First-principles data

crystal, space group, system, theory, remark, result, expt.
Sr2PbS3, "P-3m1, #164", -, PET-MAD-S 1.6 (machine-learned potential), -, volume 27.4 Å³ per atom, -
MnP-type nickel monosilicide, "Pnma, #62", +3.6% shear deformation between [001] and [100], HSE06 hybrid DFT, -, calculated E_gap 0.00 eV, "unstrained NiSi (Pnma): band gap = 0 eV (a metal, no gap)"
ordered Cd0.25Zn0.75Se, "Amm2, #38", -, r²SCAN+rVV10, -, CBM effective mass 0.13 m0, -
ThI3Cl, C2/m, -, r²SCAN+rVV10, -, me* along b 6.2 m0; electron m* at 8° relative to the a axis 9.2 m0; conduction-band effective mass at 8° from the normal to the (001) plane 43 m0, -
LaPd4In6, "I-42m, #121", -, r2SCAN meta-GGA, -, mean net atomic charge of La from Bader analysis 1.50 e; mean net atomic charge of Pd from Bader analysis -0.86 e; mean net atomic charge of In from Bader analysis 0.32 e, -
HfSeS on GeSe, -, -, r²SCAN+rVV10 with HSE06 band edges, this method failed a lab check: barrier for holes, valence band offset Ev(GeSe) − Ev(HfSeS) 0.998 eV, -
orthorhombic MgSiN2(010)/cubic CaTe(100), -, -, r²SCAN+rVV10, -, work of separation 0.609 J/m²; d_min (film–substrate) 2.44 Å; interfacial dipole -0.127 eV, -
Pu2Si3, "Fmmm, #69", "wavelength: 555, thickness: 200", r2SCAN meta-GGA, -, smallest principal value of ħω_p 1.01 eV; second-highest principal plasma energy divided by the highest 0.94; 555 nm reflectivity 46 %; LSPR quality factor −ε′/ε″ (λ = 555 nm) 0.00; CIELAB lightness 73.8; a* value 0.00, -
Rb3Pb2CeS6, "C2/m, #12", -, r²SCAN+rVV10, -, density of states at the Fermi energy including spin-orbit interaction 0.55 per eV per atom, -
monoclinic ZnWO4(111)/tetragonal CaO2(001), -, -, r²SCAN+rVV10, -, work of separation 0.455 J/m²; d_min (film–substrate) 2.35 Å; interfacial dipole 0.00270 eV, -
NaLuAs2O7, "C2, #5", -, r2SCAN meta-GGA, -, energy spacing of the two uppermost valence bands 0.02 eV, -
Sr2Bi2O5, P21/m, "N on O's site, site 2e at 0.52 0.25 0.75, in the growth that favours it most", r²SCAN with HSE06 band edges, -, defect formation energy at the valence band maximum (q = +3) 1.38 eV; defect formation energy at the valence band maximum (q = +2) 1.49 eV; defect formation energy at the valence band maximum (q = 0) 3.22 eV; defect formation energy at the valence band maximum (q = -1) 4.56 eV, -
BiMgO3, "P21/c, #14", -, r²SCAN shifted to the HSE06 gap, -, "calculated absorption onset energy minus bandgap 0.38 eV; E_onset (direct absorption, α = 10/μm) 2.74 eV; α_direct at λ = 589 nm 0.00 per μm; ideal solar cell efficiency η (thickness L = 0.5 μm, direct absorption) 6.8 %", -
MgPd9Bi2, "P4/mmm, #123", -, r2SCAN meta-GGA, -, ε2 at 0.5 eV excluding the intraband (Drude) term 44; ε2 at 0.75 eV excluding the intraband (Drude) term 59; ε2 at 1 eV excluding the intraband (Drude) term 56; ε2 at 1.25 eV excluding the intraband (Drude) term 42; ε2 at 1.5 eV excluding the intraband (Drude) term 41; ε2 at 2 eV excluding the intraband (Drude) term 36, -
TlAg2AlSe4, "I-4, #82", -, r²SCAN+rVV10 shifted to the HSE06 gap, -, "calculated absorption onset energy minus bandgap 0.07 eV; E_onset (direct absorption, α = 10/μm) 1.91 eV; α_direct at λ = 589 nm 20 per μm; ideal solar cell efficiency η (thickness L = 0.5 μm, direct absorption) 29.8 %", -
Mn3SbTe3, "P63/m, #176", at 300 kelvin, r²SCAN+rVV10, -, cubic anharmonic force as a percentage of the harmonic force at classical thermal displacements 26; percent of heat-carrying phonon scattering due to four-phonon processes 7; coherence contribution to lattice thermal conductivity in percent 9, -